Computed values

LuNi2 Laves phase (Fd-3m) by HSEsol -> calculated band gap 0.00 eV
Mo₃S₇ (Cmcm, #63) by r2SCAN+rVV10 -> density 4.26 g/cm³, energy above competing phases 273 meV/atom, cohesive energy 4.57 eV/atom, states at Fermi level 0.05 per eV per atom
UCmO4 (R-3m) by HSE06 hybrid DFT -> sizes of the largest moments within atomic spheres (Cm) 6.49 μB, sizes of the largest moments within atomic spheres (U) 0.87 μB
KAuCl4 (P21/c) by r2SCAN+rVV10 -> energy above hull 0.0 meV/atom, cohesive energy 2.83 eV/atom, density 3.88 g/cm³, formation energy with spin-orbit coupling -1.175 eV/atom; vs experiment: density 3.75 g/cm³ (monoclinic), formation enthalpy -609 kJ/mol (isoperibol solution calorimetry)